First-principles data

2H-SnS2 (P-3m1) by HSE06+D3 -> calculated least direct gap 2.84 eV, density 4.65 g/cm³, energy above competing phases -81 meV/atom; vs observed: smallest direct gap 2.88 eV (CdI2 type, single crystal, forbidden direct transitions, optical absorption), density 4.5 g/cm³ (berndtite, synthetic)
B1 N1 (Fmm2) by HSE06 -> calculated least direct gap 5.92 eV, calculated band gap with spin-orbit coupling 4.68 eV; vs observed: B1 N1 (hexagonal (h-B1 N1), P63/mmc): smallest direct gap 6.45 eV (film, doped, 300 K, photocurrent excitation spectroscopy); B1 N1 (phase not stated): band gap 6.4 eV (300 K, indirect)
S2 Sb1 (C2/m) by GW (G0W0 from r²SCAN) -> calculated least direct gap 1.37 eV, quasiparticle weight at valence top 0.75, quasiparticle weight at conduction bottom 0.77, calculated band gap with spin-orbit coupling 1.36 eV, calculated least direct gap with spin-orbit coupling 1.36 eV
Mn2Ti3O8 (C2/m) by HSE06 -> calculated least direct gap 2.97 eV
Be1 Te2 Zn1 (P-4m2) by HSE06 -> calculated least direct gap 2.79 eV, calculated band gap with spin-orbit coupling 2.22 eV, calculated least direct gap with spin-orbit coupling 2.48 eV
zinc blende MgS by HSE06 -> calculated least direct gap 4.52 eV, density 2.06 g/cm³, energy above competing phases 22 meV/atom; vs observed: MgS (Fm-3m): density 2.68 g/cm³ (pycnometry)
ordered CdTe0.25Se0.75 (P-43m) by HSE06 -> calculated least direct gap 1.40 eV, calculated band gap with spin-orbit coupling 1.21 eV
Ag2 O7 P2 Pd1 (C2/c) by GW (G0W0 from r²SCAN) -> calculated least direct gap 3.73 eV, quasiparticle weight at valence top 0.74, quasiparticle weight at conduction bottom 0.74, calculated band gap with spin-orbit coupling 3.67 eV, calculated least direct gap with spin-orbit coupling 3.68 eV
Rb1 Sb1 Zn1 (P-6m2) by HSE06 -> calculated least direct gap 1.30 eV, calculated band gap with spin-orbit coupling 0.97 eV, calculated least direct gap with spin-orbit coupling 1.09 eV
Cl2 Hg3 Se2 (I213) by HSE06 -> calculated least direct gap 2.96 eV, calculated band gap with spin-orbit coupling 2.87 eV; vs observed: band gap 3.2 eV (diffuse reflectance)
Ni2P2O7 (C2/m) by HSE06 -> calculated least direct gap 5.35 eV
Se1 Te1 W1 (P63mc) by HSE06 -> calculated least direct gap 1.71 eV, calculated band gap with spin-orbit coupling 1.13 eV
Pb1 Si1 Te4 Tl2 (I-42m) by HSE06 -> calculated least direct gap 1.18 eV, calculated band gap with spin-orbit coupling 0.53 eV
O3 Pd1 Zn2 (P42/mmc) by HSE06 -> calculated least direct gap 1.45 eV
ordered BaTe0.8Se0.2 (Immm) by HSE06 -> calculated least direct gap 2.44 eV, calculated band gap with spin-orbit coupling 2.06 eV, calculated least direct gap with spin-orbit coupling 2.25 eV
Np1 O5 Rb1 Ti1 (C2/c) by HSE06 -> calculated least direct gap 2.73 eV